Calculated properties

Within r2SCAN, Rb2NpNb3O12 (space group R-3m) is found to have an energy above hull of 49 meV/atom, a cohesive energy of 6.02 eV/atom, a density of 4.92 g/cm³ and a formation energy with spin-orbit coupling of -2.757 eV/atom.

Within r2SCAN, FePd4CuGa2 (space group P4/mmm) is found to have a net magnetic moment of 0.00 μB per atom.

a (331)-oriented cubic Li2AgSb surface (space group F-43m, no. 216) was studied in r2SCAN+rVV10 (remark: may be polar), where its surface energy equals 0.69 J/m².

Within r2SCAN, Rh6PtCu (space group C2/m) is found to have a mean Bader charge (Rh) of 0.01 e, a mean Bader charge (Pt) of -0.30 e and a mean Bader charge (Cu) of 0.24 e.

Within r2SCAN, cubic BiMg2O4 (space group Fd-3m, no. 227) is found to have a bulk modulus of 134 GPa.

Within r2SCAN, the (102) surface of NdZnAsO (space group P4/nmm) (ending in ZnO over As) (remark: 4f levels left out) is found to have a filled surface states above valence top of 0.24 eV and a tensile surface stress averaged over directions of 1.4 N/m.

Within r2SCAN, YMnAl2 (space group Cmcm) is found to have a magnetisation of 0.48 T and a spin polarisation at Fermi level of -36 %.

orthorhombic barium ferrate (BaFeO4) (space group Pnma, no. 62) was studied in r2SCAN, where its volume equals 15.2 Å³ per atom. Measurements on BaFeO4 (Pnma) find a volume of 15.08 Å³/atom (diffraction).

Within r2SCAN, tetragonal Y2Pt3CuSn4 (space group P-4m2, no. 115) is found to have a states at the Fermi level of 0.38 per eV per atom.

hexagonal Ni7PdIn4 (space group P-6m2, no. 187) was studied in MACE-MPA-0 (machine-learned potential), where its lowest optical phonon at the zone centre (negative if imaginary) equals -61.02 cm⁻¹.

Ca2LaZn4Si4 (space group Immm) was studied in r2SCAN, where its shear modulus equals 50.9 GPa, its Young's modulus equals 124 GPa, its Poisson ratio equals 0.22, its density equals 4.49 g/cm³, its hydrostatic bulk modulus equals 73.1 GPa and its universal anisotropy index equals 0.13.

Within r2SCAN, orthorhombic calcium fluoride (CaF2) (space group Pnma, no. 62) is found to have a hydrostatic bulk modulus of 84.8 GPa. Measurements on it find a bulk modulus of 74.5 GPa (PbCl2 type).